LiNbO2 (lithium niobium oxide) [P6_3/mmc] by PBEsol+DMFT => computed energy band gap 1.82 eV
PdPtCu2 intermetallic [Fm-3m] by r²SCAN => computed energy band gap 0.00 eV
ordered LiMg0.5Cd0.5N [R3m] by CAM-B3LYP => computed energy band gap 4.45 eV
SrN3F [P2_1/m] by HSE => computed energy band gap 5.70 eV
Pb3SnTe4 (lead tin telluride) [C2/m], (001) in-plane biaxial strain of +1%, no out-of-plane cell relaxation by HSE => computed energy band gap 0.95 eV
monoclinic wolframite NbScO4, +1% equibiaxial strain in (001) by r²SCAN0 => computed energy band gap 6.22 eV [experimental value: unstrained NbScO4 (monoclinic wolframite-type, P2/c): band gap 4.8 eV (powder, UV-vis diffuse reflectance)]
C14H15BrN2O [P2_1] by HSE => computed energy band gap 5.04 eV
Sm2CoMnO6 (samarium cobalt manganese oxide) [P2_1/c] by HSE (remark: 4f levels left out) => computed energy band gap 2.58 eV
CaHfO3 (calcium hafnium oxide) [Cmcm] by GW (G0W0@r²SCAN) => computed energy band gap 5.12 eV
AgInS2 (silver indium sulfide) [R-3m] by HSE (remark: doubtful) => computed energy band gap 1.03 eV [experimental value: AgInS2 (chalcopyrite, I-42d): band gap 1.9 eV (direct, at unspecified low temperature, electroreflectance)]
Ca2Cs2H2Cl3F [C2/m] by DD-r²SCANH => computed energy band gap 6.59 eV
ordered Sr3As1.5P0.5 [P2_1/c] by HSE => computed energy band gap 1.41 eV